Within r2SCAN, ScPtBe in P6$_{3}$/mmc (spin-paired calculation) is found to have a volume of 15.5 Å³/atom. Within r2SCAN, B2 ScCu in Pm$\bar{3}$m is found to have a volume of 16.9 Å³/atom. In experiments on it, the volume is 17.26 Å³/atom (diffraction). Within PBEsol, CaCdZnSb$_{2}$ in P3m1 is found to have a volume of 26.5 Å³/atom. Within PET-OMAD-S (machine-learned potential), rocksalt HfC in Fm$\bar{3}$m ((001) in-plane biaxial strain of +1%) is found to have a volume of 12.5 Å³/atom. Within r2SCAN, CeGd$_{2}$NpO$_{6}$ in Pm is found to have a volume of 14.9 Å³/atom. LaCuSe$_{2}$ in R$\bar{3}$m was studied in SevenNet-l3i5 (machine-learned potential), where its volume equals 33.9 Å³/atom. When LaCuSe2 (P21/c) is measured, the volume is 23.06 Å³/atom (diffraction). Within PBE, Cs$_{2}$PdBr$_{6}$ in Fm$\bar{3}$m is found to have a volume of 37.2 Å³/atom. rocksalt SnTe was studied in PBEsol, where its volume equals 31.1 Å³/atom. As measured, SnTe (Fm-3m) has a volume of 31.45 Å³/atom (diffraction). LiBeOF in P-3m1 was studied in r2SCAN, where its volume equals 7.4 Å³/atom. Sc5Hf5Ni9 in I-4 was studied in r2SCAN, where its volume equals 16.3 Å³/atom. Within rev-vdW-DF2, LiBH$_{4}$ in P2$_{1}$3 is found to have a volume of 8.0 Å³/atom. tetragonal Pt$_{2}$Si ((001) in-plane biaxial strain of -3%) was studied in PET-MAD-S 1.6 (machine-learned potential), where its volume equals 15.4 Å³/atom. As measured, unstrained Pt2Si (I4/mmm) has a volume of 15.49 Å³/atom (diffraction). CaF2-type NiSi$_{2}$ was studied in r2SCAN, where its volume equals 13.0 Å³/atom. In experiments on it, the volume is 13.17 Å³/atom (diffraction). Sb$_{2}$SiO$_{5}$ in P2$_{1}$/c was studied in PBEsol, where its volume equals 16.0 Å³/atom. Bi$_{25}$O$_{24}$Cl$_{27}$ in P1 was studied in r²SCAN+rVV10, where its volume equals 21.0 Å³/atom. InP ([001] axis strained uniaxially by +3%) was studied in CHGNet 0.3.0 (machine-learned potential), where its volume equals 26.5 Å³/atom. Experimentally, unstrained InP (F-43m) has a volume of 25.27 Å³/atom (diffraction).